First-principles data

Crystal, Space group, System, Theory, Atomic volume [Å3/atom], experimental value
AuBiCl₄, C2/c, -, r2SCAN+rVV10, 28.1, -
ZnCu₂GeSe₂S₂, C2, -, SevenNet-l3i5 (machine-learned potential), 20.7, -
Al₂Ga₃Zr₃, Pmmm, -, DFT-PBEsol, 17.7, -
Pb3SnTi2O9, P4mm, -, mBEEF, 14.2, -
C₁₇H₁₃N₃OS, P2₁/m, -, r2SCAN+rVV10, 10.0, -
Bi₂FeZr₅, Pbam, -, DFT (r2SCAN), 22.6, -
Tm₂GeO₅, P2₁/c, -, hybrid DFT (HSE06), 12.9, -
Ba2CuMoO6, C2/m, -, DFT (r2SCAN), 13.8, -
In₃K₃Si₂₀, Pm3̄n, -, DFT (r2SCAN), 22.7, -
IrGe, P6₃/mmc, -, DFT-PBEsol, 16.0, IrGe (Pnma): volume 15.37 Å³/atom (diffraction)
Ga₃PSb₂, I4̄m2, 1.5 GPa, PET-OMat-S (machine-learned potential), 26.0, -
LaCdPTe, R-3m, -, vdW-DF, 33.0, -
fergusonite NbYO₄, -, -, PET-MAD-S 1.6 (machine-learned potential), 12.3, volume 12.36 Å³/atom (diffraction)
Li2AlBSe4, I-4, -, HISS, 20.3, -
RuW₄Ta₅, P4/mmm, -, DFT (r2SCAN), 16.6, -
Al₂₄Pt₉Y₄, P1̄, -, DFT (r2SCAN), 16.9, -
SnScO, P4/nmm, -, DFT (r2SCAN), 18.1, -
Nb₁₄TaHf, Cmmm, -, DFT (r2SCAN), 18.2, -
fluorite CdF₂, Fm3̄m, -2.25% [111] uniaxial strain, PET-MAD-S 1.6 (machine-learned potential), 12.9, unstrained CdF2 (Fm-3m): volume 13.03 Å³/atom (diffraction)
Zr2CoNi, P-1, -, DFT (r2SCAN), 16.2, -
Au₃B₂, Imma, -, PET-OMat-S (machine-learned potential), 14.5, -
Bi2(SO4)3, C2/c, -, DFT (r2SCAN), 14.3, -
Ti₂AlAg₂S₆, C2/m, -, DFT (r2SCAN), 19.6, -
Ba2AlNbO6, Fm-3m, -, hybrid DFT (HSE06), 12.6, -
Ti₂Ba₃S₇, I4/mmm, -, DFT-PBEsol, 23.3, -
Sr2Zn2SiN4, P21/c, -, DFT (r2SCAN), 17.8, -
Al₄In₄P₃As₅, Cm, -, MACE-MPA-0 (machine-learned potential), 25.1, -
InCu₂Hf, Fm3̄m, -, rMS-RPBEl, 16.0, -
Al₃NiCoRu, P4mm, under biaxial strain of +1% in the (110) plane, MACE-MPA-0 (machine-learned potential), 12.6, -
Nb4CP2N, P-3m1, -, PET-OMat-S (machine-learned potential), 13.8, -
Hf₂ZnCu₅Cs₄F₂₄, C2/m, -, r2SCAN+U, 16.8, -
LaBa₃, I4/mmm, -, rMS-RPBEl, 56.9, -